DSH predicts that MgTe (R-3m) (+2% uniaxial strain along [11-20]) has a calculated energy band gap of 3.29 eV. As measured, unstrained MgTe (F-43m) has a band gap of 3.5 eV (quoted in the Experimental column of Table 1).
DFT-r2SCAN gives orthorhombic KSCN a hole–LO-phonon Fröhlich coupling α_h of 6.71 and a ⟨ħω_LO⟩ of 24 meV.
DFT-r2SCAN predicts that BeSr2Ge2O7 (P-42_1m) has a calculated E_g^dir of 4.64 eV.
DFT-PBEsol predicts that L12 Au3Ni (Pm-3m) has a lowest zone-centre optic mode frequency (negative when imaginary) of 91.27 cm^-1.
DFT-HSE06 predicts that a sheet of Mn2NiO8 (P-3) (1 layer) has a calculated energy band gap of 2.12 eV.
DFT-r2SCAN predicts that HfPtAu (I4mm) has an asymmetry parameter of the electric field gradient at Hf of 0.00.
PET-OMat-S (machine-learned potential) predicts that a (10-10) slab of Co3Y2Ge (P6_3/mmc) (4.5 Å film) has a specific surface energy of 1.22 J m⁻².
DFT-r2SCAN gives In2Au6La (Immm) a real permittivity ε′ at 633 nm of -9.6 and an imaginary dielectric function ε_2(633 nm) of 19.